When MgHg2Zn2Se5 in I-4m2 is calculated with GW (G0W0@PBEsol), the calculated electronic band gap is 1.14 eV.
We ran Boltzmann equation in PET-MAD, on a structure that the potential relaxed and DFT didn't on orthorhombic Ca2Sb2O5 in #62 (temperature: 300) and found that its direction-averaged lattice thermal conductivity at 300 K from the phonon BTE with a machine-learning interatomic potential is 3.04 W/(m·K), its lattice thermal conductivity along the most conductive direction at 300 K from the Boltzmann transport equation with a machine-learned potential is 4.38 W/(m·K), its lowest directional lattice thermal conductivity at 300 K from the Boltzmann transport equation with a machine-learning interatomic potential is 1.43 W/(m·K), its ratio of largest to smallest principal lattice thermal conductivity at 300 K from the phonon Boltzmann equation with a machine-learnt potential is 3.06, its mean lattice contribution to the thermal conductivity at 300 K with all elements monoisotopic (Boltzmann equation, machine-learnt potential) is 3.06 W/(m·K) and its average phonon broadening relative to mode frequency at 300 K from the BTE with a machine-learning force field is 2.93 %.
When monoclinic Ti8ON3 in #12 is calculated with r2SCAN meta-GGA, the Im ε_inter at ħω = 0.5 eV is 15, the Im ε_inter at ħω = 0.75 eV is 27, the Im ε_inter at ħω = 1 eV is 29, the Im ε_inter at ħω = 1.25 eV is 23, the Im ε_inter at ħω = 1.5 eV is 22 and the Im ε_inter at ħω = 2 eV is 20.
When Rb3Pd2Br7 in I4/mmm is calculated with r2SCAN+rVV10 shifted to the HSE06 gap, the long-wavelength index of refraction is 3.19, the high-frequency dielectric constant is 10.2, the refractive index at a wavelength of 589 nm is 2.50, the long-wavelength birefringence is 0.963, the refractive-index anisotropy at 589 nm is 0.492 and the direct absorption edge (α = 1 μm⁻¹) is 1.58 eV.
We ran r2SCAN+rVV10 on monoclinic CrUSe4 in #10 and found that its mh at 13° to the (100) plane normal is 1.4 mₑ, its mh* along b is 1.6 mₑ and its hole effective mass mh* at 13° from [001] is 2.4 mₑ.
We ran PBE0 on orthorhombic Ba2SrSn3O9 in #65 and found that its calculated electronic band gap is 3.38 eV.
We ran r2SCAN+rVV10 on niobium arsenide (101) on thulium (0001) and found that its work of separation is 3.88 J/m², its shortest interfacial contact distance is 2.64 angstrom and its Φ(NbAs) − Φ(Tm) is 1.90 eV.
When orthorhombic La3PtGa10 in #47 is calculated with r2SCAN meta-GGA, the average interband dielectric loss factor ε″ over the 800–2500 nm band is 33.
When a β-Na2CuP2O7(001) slab (terminated by a half-occupied layer of CuO2, with O beneath) is calculated with r2SCAN meta-GGA, the energy of filled surface states above the top of the valence band is 0.30 eV, the lowest empty surface level below the bottom of the conduction band is 0.69 eV and the scalar surface stress ½ Tr f (positive if tensile) is 0.5 N/m.
We ran r2SCAN+rVV10 on triclinic C13H18N4O3S in #2 and found that its Vzz at the S nucleus is 21.3 ×10²¹ V/m², its ηQ(S) is 0.61, its S quadrupolar coupling magnitude is 35.8 MHz and its highest NQR transition frequency for S is 19.0 MHz.
We ran r2SCAN meta-GGA on monoclinic Cs5IrO6 in #12 and found that its 5p-projected electron count per Cs site in the occupied bands is 5.9, its occupied Cs 5p band center relative to the Fermi level is -8.76 eV, its 5d-projected electron count per Ir site in the occupied bands is 5.9, its occupied Ir 5d band center relative to the Fermi level is -5.46 eV, its 2p-projected electron count per O site in the occupied bands is 5.0 and its occupied O 2p band center relative to the Fermi level is -2.46 eV.
We ran r2SCAN meta-GGA on SrMn3Al9 in C2/m and found that its magnetic moment is 0.00 μB per atom.
We ran r2SCAN+U on the (01-12) surface of delafossite CoPdO2 in R-3m (ending in O over CoPd) and found that its WF is 4.98 eV. As measured, CoPdO2 (R-3m) has a work function of 7.8 eV (single crystal, (0001) face, scanning tunnelling microscopy).
When monoclinic Cu6Zn3Sn3Se4S8 in #8 is calculated with HSE06 hybrid DFT, the calculated Eg^dir is 0.93 eV, the calculated fundamental gap including spin–orbit effects is 0.92 eV and the calculated smallest direct gap including spin–orbit coupling (SOC) is 0.92 eV.
When copper at an interstitial site (Cu_i) in orthorhombic TlHCO2 (thallous formate) in #52 is calculated with r2SCAN with HSE06 band edges (remark: further charges may be stable), the trap level Et − Ev (+2/+1) is 0.49 eV, the trap depth Ec − Et (+2/+1) is 3.92 eV, the trap level Et − Ev (+1/-1) is 3.16 eV and the trap depth Ec − Et (+1/-1) is 1.25 eV.
When TiFeNi2 in P4/mmm is calculated with r2SCAN meta-GGA, the plasma frequency ωp is 3.74 eV, the Fermi-surface rms average of vF is 3.97 ×10⁵ m/s, the λ × ρ0 is 16.9 ×10⁻¹⁶ Ω m², the minimum plasma energy ħω_p is 3.66 eV, the plasma frequency along the direction where it is highest is 3.89 eV and the ρλ product along the best axis is 16.0 ×10⁻¹⁶ Ω m².
We ran HSE06 hybrid DFT on CaTeF6 in Fm-3m and found that its volume per atom is 20.4 A^3/atom.
We ran r2SCAN shifted to the HSE06 gap on cubic ZrO2 in Fm-3m and found that its direct absorption edge (α = 10 μm⁻¹) is 5.57 eV, its optical absorption coefficient for vertical transitions at a wavelength of 589 nm is 0.00 per μm and its η_max of an ideal 0.5 μm thick solar cell (direct transitions only) is 0.0 %.
We ran PET-OMAD-S (machine-learned potential) on orthorhombic Y2Si3Ge in #20 and found that its enthalpy of formation is -0.61 eV atom⁻¹.
When LiCo2GaO4 in I-42m is calculated with HSE06 hybrid DFT, the volume per atom is 11.4 A^3/atom.
When monoclinic Cu5Au2Al2 in #12 is calculated with r2SCAN meta-GGA, the copper 3d density of states at the Fermi energy per eV per copper atom is 0.090, the gold 5d density of states at the Fermi energy per eV per gold atom is 0.093 and the aluminum 3p density of states at the Fermi energy per eV per aluminum atom is 0.44.
When TlCdSbCl6 in P312 is calculated with r2SCAN+rVV10, the enthalpy of formation is -1.20 eV atom⁻¹.
When dhcp palladium in #194 (uniaxial strain ∥ [11-20]: +1.6%) is calculated with MEAM (force field), the elastic strain energy is 1.630 meV/atom and the axial stress under uniaxial loading (tensile positive) is 2.123 GPa.
We ran r2SCANh on monoclinic TiPoO4 in #9 and found that its calculated electronic band gap is 3.57 eV.
We ran r2SCAN+rVV10 with HSE06 band edges on interstitial H in MgCdTe2 in P3m1 and found that its trap level Et − Ev (+1/-1) is 1.12 eV and its trap depth Ec − Et (+1/-1) is 1.11 eV.
When monoclinic MgSnPb3Se5 in #8 is calculated with SevenNet-l3i5 (machine-learned potential), the vt (polycrystal) is 1.782 km s⁻¹ and the Debye temperature from elastic constants is 195.2 K.
We ran r2SCAN+rVV10 on monoclinic Sr4AsPBr2 in #10 (absolute temperature 600 K) and found that its κph is 0.95 W/(m·K), its lattice thermal conductivity without isotope scattering is 0.95 W/(m·K), its lattice contribution to the thermal conductivity with 100 nm grains is 0.84 W/(m·K), its phonon thermal diffusivity is 0.74 mm²/s, its volumetric specific heat at constant volume is 1.29 MJ/(m³ K) and its mode-heat-capacity-weighted average anharmonic linewidth as a percentage of frequency is 5.0.
We ran r2SCAN with HSE06 band edges on crystalline NbTa deposited on hafnium oxide, with 7 interfacial O atoms per nm² (remark: a learned potential made the glass; doubtful) and found that its φBp is 3.754 eV.
We ran r2SCAN meta-GGA on tetragonal PuRu2Si2 in #139 and found that its N(EF) including spin-orbit coupling is 0.66 per eV per atom.
We ran r2SCAN meta-GGA on rhombohedral Sc4Hf3TiN8 in #166 (remark: metallic, and in good metals electrons carry most of the heat) and found that its B/G is 1.31, its longitudinal acoustic velocity is 7.79 km s⁻¹, its sound velocity vT (shear mode) is 4.79 km s⁻¹, its average elastic wave velocity vm is 5.29 km s⁻¹, its Debye temperature is 703 K and its glass limit of κ_lat is 1.9 W/(m·K).
We ran r2SCAN meta-GGA on orthorhombic Hf3Co2Rh in #65 and found that its volume per atom is 16.4 A^3/atom.
We ran r2SCAN meta-GGA on cubic Ca4Sb6O19 in #197 and found that its Sb quadrupolar coupling magnitude is 33.6 MHz and its highest NQR transition frequency for Sb is 9.97 MHz.